Calculations on NaCa3ZnAsSe3 (P4/nmm) with r2SCAN+rVV10 yield a ρ_calc of 4.03 g/cm^3, a formation energy with respect to competing phases of 19 meV per atom and a cohesive energy of the solid of 4.01 eV atom⁻¹.

With r²SCAN, we obtain for Ba3Pt4In4 (I-43m) a ρ_calc of 9.08 g/cm^3, a formation energy with respect to competing phases of 59 meV per atom, a cohesive energy of the solid of 4.27 eV atom⁻¹ and a D(EF) of 0.32 per eV per atom.

With r²SCAN, we obtain for nickel-cobalt-silicon metallic glass (50 at.% Ni, 18 at.% Co and 32 at.% Si) (remark: a learned potential made the glass; some cells are partly ordered) a density d of 7.41 g/cm^3.

With r²SCAN, we obtain for MnOs3 (P63/mmc) a ρ_calc of 19.08 g/cm^3, a formation energy with respect to competing phases of 88 meV per atom, a cohesive energy of the solid of 6.80 eV atom⁻¹ and a D(EF) of 0.89 per eV per atom.

With r²SCAN, we obtain for YReFe11 (Imm2) a ρ_calc of 8.53 g/cm^3, a formation energy with respect to competing phases of 67 meV per atom, a cohesive energy of the solid of 4.81 eV atom⁻¹ and a D(EF) of 0.57 per eV per atom.

Calculations on La2YRhO6 (C2/c) with r2SCAN+rVV10 yield a ρ_calc of 6.26 g/cm^3, a formation energy with respect to competing phases of 35 meV per atom and a cohesive energy of the solid of 6.68 eV atom⁻¹.

With r²SCAN, we obtain for MgSi4N6 (P21/m) a ρ_calc of 2.39 g/cm^3 and a cohesive energy of the solid of 5.53 eV atom⁻¹.

With r²SCAN, we obtain for CdHgSeS (R3m) (1 + 1 superlattice) a ρ_calc of 7.982 g/cm^3, a nearest-neighbor distance averaged over all atoms of 2.776 Å, a unit cell dimension a of 3.963 Å, a lattice parameter c of 19.46 Å, a mean bond length at the Se site for 6-fold coordination of 2.841 Å and a mean bond length at the S site for 6-fold coordination of 2.770 Å.

Calculations on a-Hf24.3Zr13.1O38.2N24.4 with r2SCAN+rVV10 (remark: a learned potential made the glass) yield a volumetric mass density of 8.368 g/cm^3, an E-modulus of 161.307 GPa, an average cation coordination number of 5.986, a bond length averaged over all bonds of 2.137 Å and a formation energy per atom (E_form) of -2.880 eV atom⁻¹.

Calculations on a-(Zr0.78Si0.22)O2 with r2SCAN+rVV10 (remark: a learned potential made the glass) yield a volumetric mass density of 4.811 g/cm^3, an E-modulus of 122.451 GPa, an average cation coordination number of 5.850, a bond length averaged over all bonds of 2.052 Å and a formation energy per atom (E_form) of -3.490 eV atom⁻¹.

Calculations on a-Sn-Ga-W-Zn-O (cation ratio Sn:Ga:W:Zn = 52:20:19:9) with r2SCAN+rVV10 (remark: a learned potential made the glass) yield a volumetric mass density of 6.243 g/cm^3, an E-modulus of 99.728 GPa, an average cation coordination number of 5.289, a bond length averaged over all bonds of 1.982 Å and a formation energy per atom (E_form) of -1.881 eV atom⁻¹.

Calculations on a-Si-Mg-O (cation ratio Si:Mg = 73:27) with r2SCAN+rVV10 (remark: a learned potential made the glass) yield a volumetric mass density of 2.399 g/cm^3, an E-modulus of 69.993 GPa, an average cation coordination number of 4.104, a bond length averaged over all bonds of 1.733 Å and a formation energy per atom (E_form) of -2.964 eV atom⁻¹.

Calculations on CaCuAs (P63/mmc) with PBEsol yield a ρ_calc of 5.096 g/cm^3, a nearest-neighbor distance averaged over all atoms of 2.623 Å, a unit cell dimension a of 4.137 Å, a lattice parameter c of 7.851 Å and a mean distance between the calcium site and the 12 closest atoms of 3.091 Å. Experiment gives CaCuAs (P63/mmc) a = 4.188 Å (powder XRD).

With r2SCAN+rVV10, we obtain for In2Ga4Al2SbAs7 (Pm) a ρ_calc of 5.10 g/cm^3, a formation energy with respect to competing phases of 36 meV per atom and a cohesive energy of the solid of 3.48 eV atom⁻¹.

Calculations on Y2Co3RuSi2Ge2 (Pm) (2 + 2 superlattice) with PBEsol yield a ρ_calc of 7.129 g/cm^3, a nearest-neighbor distance averaged over all atoms of 2.437 Å, a unit cell dimension a of 7.920 Å, a b-axis length of 3.953 Å, a lattice parameter c of 9.778 Å and a cell angle beta (conventional cell) of 90.06 °.

Calculations on amorphous Si72Y21Al7 oxynitride with 72% N with r2SCAN+rVV10 (remark: a learned potential made the glass) yield a density d of 3.53 g/cm^3.

With r2SCAN+rVV10, we obtain for LaYCu2Bi4 (P4mm) a ρ_calc of 9.76 g/cm^3.

Calculations on a-Si-Na-Al-O (cation ratio Si:Na:Al = 62:25:13) with r2SCAN+rVV10 (remark: a learned potential made the glass) yield a volumetric mass density of 2.395 g/cm^3, an E-modulus of 60.333 GPa, an average cation coordination number of 4.266, a bond length averaged over all bonds of 1.876 Å and a formation energy per atom (E_form) of -2.894 eV atom⁻¹.

With r²SCAN, we obtain for Ir5Pd (Cmmm) a ρ_calc of 20.66 g/cm^3, a formation energy with respect to competing phases of 90 meV per atom, a cohesive energy of the solid of 6.50 eV atom⁻¹ and a D(EF) of 1.09 per eV per atom.

Calculations on BaGa2GeTe5 (P21) with r²SCAN yield a ρ_calc of 5.22 g/cm^3, a formation energy with respect to competing phases of 61 meV per atom and a cohesive energy of the solid of 3.24 eV atom⁻¹.

Calculations on a-Si-Na-Zr-O (cation ratio Si:Na:Zr = 54:30:16) with r2SCAN+rVV10 (remark: a learned potential made the glass) yield a density d of 2.85 g/cm^3.

With r2SCAN+U, we obtain for FeTiIrO6 (P-31c) a ρ_calc of 6.92 g/cm^3.

With r2SCAN+rVV10, we obtain for a-Hf-Sr-O (cation ratio Hf:Sr = 53:47) (remark: a learned potential made the glass) a density d of 6.84 g/cm^3.

With r²SCAN, we obtain for CuAuGa2Se4 (I-4) a ρ_calc of 6.42 g/cm^3.

With HSEsol, we obtain for Ag16CdIn15Se16S15At (P1) a ρ_calc of 5.55 g/cm^3 and a formation energy with respect to competing phases of 17 meV per atom.

Calculations on LiAlSi5 (Cmc21) with r²SCAN yield a ρ_calc of 2.07 g/cm^3, a formation energy with respect to competing phases of 140 meV per atom and a cohesive energy of the solid of 4.04 eV atom⁻¹.

Calculations on CaHgZn2S4 (I-42m) with r²SCAN yield a ρ_calc of 4.41 g/cm^3, a formation energy with respect to competing phases of 132 meV per atom and a cohesive energy of the solid of 3.19 eV atom⁻¹.

With r2SCAN+U, we obtain for Ba3Fe3O8 (Amm2) a ρ_calc of 5.87 g/cm^3.

Calculations on rock-salt PbSe (Fm-3m) with r²SCAN yield a ρ_calc of 8.06 g/cm^3, a formation energy with respect to competing phases of -370 meV per atom and a cohesive energy of the solid of 3.35 eV atom⁻¹. In experiments on it, the density is 8.1 g/cm³ (clausthalite, cubic, single crystal) and the cohesive energy is 523 kJ/mol, or 2.71 eV per atom (heats of formation).

Calculations on Ag2ZnGeTe4 (I-42m) with r²SCAN yield a ρ_calc of 5.858 g/cm^3, a nearest-neighbor distance averaged over all atoms of 2.674 Å, a unit cell dimension a of 6.149 Å, a lattice parameter c of 12.96 Å and a mean distance between the silver site and the 4 closest atoms of 2.760 Å.

Calculations on langbeinite-type Rb2Cd2Be3F12 with r²SCAN yield a ρ_calc of 3.85 g/cm^3.

With r²SCAN, we obtain for CaO a ρ_calc of 3.39 g/cm^3, a formation energy with respect to competing phases of -968 meV per atom and a cohesive energy of the solid of 5.68 eV atom⁻¹. Measurements on CaO (Fm-3m) find a density of 3.34 g/cm³ (cubic, 298 K) and a cohesive energy of 5.55 eV per atom.